compound & space group & system & functional & remark & result & observed \\
\hline
SnAgLaSr & No. 216 & - & r2SCAN & metallic, and in good metals electrons carry most of the heat & carrier thermal conductivity LσT at 300 K calculated with PBEsol 22 W/m-K; Pugh's ratio B/G 1.96; longitudinal sound velocity 3.53 km s⁻¹; sound velocity v$_{T}$ (shear mode) 1.94 km s⁻¹; average acoustic velocity 2.16 km s⁻¹; Θ$_{D}$ 207 K; minimum lattice thermal conductivity 0.42 W/m-K & - \\
AlTa$_{4}$Ge & No. 97 & - & r2SCAN & metallic, and in good metals electrons carry most of the heat & Wiedemann–Franz electronic thermal conductivity at 300 K 14 W/m-K; Pugh's ratio B/G 1.75; longitudinal sound velocity 5.15 km s⁻¹; sound velocity v$_{T}$ (shear mode) 2.94 km s⁻¹; average acoustic velocity 3.26 km s⁻¹; Θ$_{D}$ 379 K; minimum lattice thermal conductivity 0.93 W/m-K & - \\
Pt$_{3}$Ta & No. 59 & - & r2SCAN & metallic, and in good metals electrons carry most of the heat & Wiedemann–Franz electronic thermal conductivity at 300 K 22 W/m-K; Pugh's ratio B/G 2.94; longitudinal sound velocity 4.50 km s⁻¹; sound velocity v$_{T}$ (shear mode) 2.18 km s⁻¹; average acoustic velocity 2.45 km s⁻¹; Θ$_{D}$ 292 K; minimum lattice thermal conductivity 0.79 W/m-K & - \\
YPd5Sn & P4/mmm & - & r2SCAN & metallic, and in good metals electrons carry most of the heat & Wiedemann–Franz electronic thermal conductivity at 300 K 100 W/m-K; Pugh's ratio B/G 2.85; longitudinal sound velocity 4.50 km s⁻¹; sound velocity v$_{T}$ (shear mode) 2.20 km s⁻¹; average acoustic velocity 2.47 km s⁻¹; Θ$_{D}$ 281 K; minimum lattice thermal conductivity 0.72 W/m-K & - \\
orthorhombic osmium diboride & No. 59 & - & r2SCAN & metallic, and in good metals electrons carry most of the heat & Wiedemann–Franz electronic thermal conductivity at 300 K 28 W/m-K; Pugh's ratio B/G 1.80; longitudinal sound velocity 6.64 km s⁻¹; sound velocity v$_{T}$ (shear mode) 3.75 km s⁻¹; average acoustic velocity 4.17 km s⁻¹; Θ$_{D}$ 593 K; minimum lattice thermal conductivity 1.8 W/m-K & Debye temperature 550 K \\
BaRu2Sb2 & I4/mmm & - & r2SCAN+rVV10 & metallic, and in good metals electrons carry most of the heat & Wiedemann–Franz estimate of the electron thermal conductivity in r2SCAN at 300 K 22 W/m-K; Pugh's ratio B/G 1.74; longitudinal sound velocity 3.83 km s⁻¹; sound velocity v$_{T}$ (shear mode) 2.19 km s⁻¹; average acoustic velocity 2.43 km s⁻¹; Θ$_{D}$ 251 K; minimum lattice thermal conductivity 0.55 W/m-K & - \\
RhLaGe$_{3}$ & No. 107 & - & r2SCAN & metallic, and in good metals electrons carry most of the heat & Wiedemann–Franz electronic thermal conductivity at 300 K 29 W/m-K; Pugh's ratio B/G 2.06; longitudinal sound velocity 4.75 km s⁻¹; sound velocity v$_{T}$ (shear mode) 2.58 km s⁻¹; average acoustic velocity 2.88 km s⁻¹; Θ$_{D}$ 316 K; minimum lattice thermal conductivity 0.75 W/m-K & Debye temperature 341 K (body-centred tetragonal, non-centrosymmetric, single crystal, calorimetric, specific heat) \\
ScMn2Si2 & I4/mmm & - & r2SCAN & metallic, and in good metals electrons carry most of the heat & carrier thermal conductivity LσT at 300 K calculated with PBEsol 24 W/m-K; Pugh's ratio B/G 1.70; longitudinal sound velocity 7.13 km s⁻¹; sound velocity v$_{T}$ (shear mode) 4.09 km s⁻¹; average acoustic velocity 4.55 km s⁻¹; Θ$_{D}$ 553 K; minimum lattice thermal conductivity 1.4 W/m-K & - \\
BaLaSn & I4/mmm & - & r2SCAN & metallic, and in good metals electrons carry most of the heat & Wiedemann–Franz electronic thermal conductivity at 300 K 4.3 W/m-K; Pugh's ratio B/G 1.62; longitudinal sound velocity 3.20 km s⁻¹; sound velocity v$_{T}$ (shear mode) 1.86 km s⁻¹; average acoustic velocity 2.07 km s⁻¹; Θ$_{D}$ 179 K; minimum lattice thermal conductivity 0.33 W/m-K & - \\
Sc3CoAl3Si2 & P-62m & - & r2SCAN & metallic, and in good metals electrons carry most of the heat & Wiedemann–Franz electronic thermal conductivity at 300 K 24 W/m-K; Pugh's ratio B/G 1.25; longitudinal sound velocity 7.99 km s⁻¹; sound velocity v$_{T}$ (shear mode) 4.97 km s⁻¹; average acoustic velocity 5.48 km s⁻¹; Θ$_{D}$ 642 K; minimum lattice thermal conductivity 1.5 W/m-K & - \\
C15 Mg$_{2}$La & No. 227 & - & r2SCAN & metallic, and in good metals electrons carry most of the heat & Wiedemann–Franz electronic thermal conductivity at 300 K 14 W/m-K; Pugh's ratio B/G 1.71; longitudinal sound velocity 4.26 km s⁻¹; sound velocity v$_{T}$ (shear mode) 2.44 km s⁻¹; average acoustic velocity 2.71 km s⁻¹; Θ$_{D}$ 265 K; minimum lattice thermal conductivity 0.55 W/m-K & - \\
scandium digermanide & No. 63 & calculated at 300 K & r2SCAN & metallic, and in good metals electrons carry most of the heat; the lattice part leaves out scattering by electrons, so may be too high & Wiedemann–Franz electronic thermal conductivity at 300 K 38 W/m-K; a-axis phonon thermal conductivity κ$_{ph}$ 7.9 W/m-K; κ$_{lat}$ (b axis) 3.8 W/m-K; lattice thermal conductivity along the c axis 9.1 W/m-K & - \\
ordered Ba$_{0.5}$Sr$_{0.5}$PdIn$_{2}$ & No. 38 & - & r2SCAN & metallic, and in good metals electrons carry most of the heat & Wiedemann–Franz electronic thermal conductivity at 300 K 27 W/m-K; Pugh's ratio B/G 2.01; longitudinal sound velocity 3.28 km s⁻¹; sound velocity v$_{T}$ (shear mode) 1.79 km s⁻¹; average acoustic velocity 2.00 km s⁻¹; Θ$_{D}$ 201 K; minimum lattice thermal conductivity 0.44 W/m-K & - \\
Heusler InAg$_{2}$Y & - & - & r2SCAN & metallic, and in good metals electrons carry most of the heat & Wiedemann–Franz electronic thermal conductivity at 300 K 35 W/m-K; Pugh's ratio B/G 3.18; longitudinal sound velocity 3.82 km s⁻¹; sound velocity v$_{T}$ (shear mode) 1.80 km s⁻¹; average acoustic velocity 2.03 km s⁻¹; Θ$_{D}$ 219 K; minimum lattice thermal conductivity 0.54 W/m-K & - \\
MgSc$_{2}$O & No. 166 & - & r2SCAN & metallic, and in good metals electrons carry most of the heat & Wiedemann–Franz electronic thermal conductivity at 300 K 15 W/m-K; Pugh's ratio B/G 1.92; longitudinal sound velocity 6.62 km s⁻¹; sound velocity v$_{T}$ (shear mode) 3.67 km s⁻¹; average acoustic velocity 4.09 km s⁻¹; Θ$_{D}$ 471 K; minimum lattice thermal conductivity 1.2 W/m-K & - \\
Sn$_{2}$Ru & No. 140 & calculated at 300 K & r2SCAN & metallic, and in good metals electrons carry most of the heat; the lattice part leaves out scattering by electrons, so may be too high & Wiedemann–Franz electronic thermal conductivity at 300 K 38 W/m-K; lattice component of thermal conductivity (κ$_{l}$) 2.5 W/m-K; κ$_{lat}$ without phonon-isotope scattering 2.5 W/m-K; lattice thermal conductivity of a polycrystal with 100 nm grains 1.9 W/m-K; lattice thermal diffusivity 1.2 mm²/s; ρc_v 2.05 MJ/(m³ K); heat-capacity-weighted anharmonic linewidth-to-frequency ratio in percent 3.9 & - \\